r²SCAN+rVV10 gives RbPbTlBr₆ [#149] (+0.75% biaxial strain parallel to (11-20)) a volume of 39 Å3/atom.
DFT-PBEsol gives Sc₂MnNi₃ [#65] ([001] axis strained uniaxially by -0.8%) a volume of 14 Å3/atom.
DFT (r2SCAN) predicts that La₃Ir₂PdSn₃ [#189] has a volume of 23 Å3/atom.
r²SCAN+D3 predicts that γ′-Fe4N [Pm-3m] has a volume of 11 Å3/atom. When Fe4N (P-43m) is measured, the volume is 10.89 Å³/atom (diffraction).
r²SCAN+rVV10 gives K₃PmEr₂Te₆ [#12] a volume of 35 Å3/atom.
DFT (LDA) predicts that KAc2OsSe6 [Fm-3m] (remark: doubtful) has a volume of 26 Å3/atom.
r²SCAN+U gives VWO₄ [#7] a volume of 12 Å3/atom.
DFT-PBEsol gives ordered Hg₀.₅Zn₀.₅Se₀.₅Te₀.₅ [#31] a volume of 28 Å3/atom.
PBE0 gives grossular (Ca₃Al₂Si₃O₁₂) a volume of 10 Å3/atom. Experimentally, it has a volume of 10.41 Å³/atom (348 K, diffraction).
r²SCAN+rVV10 gives Y₆OsBr₁₀ [#2] a volume of 31 Å3/atom.
r²SCAN+U gives CaNiO₂ [#166] a volume of 11 Å3/atom.
DFT (r2SCAN) predicts that Sc2Ir3Al [Cmmm] has a volume of 15 Å3/atom.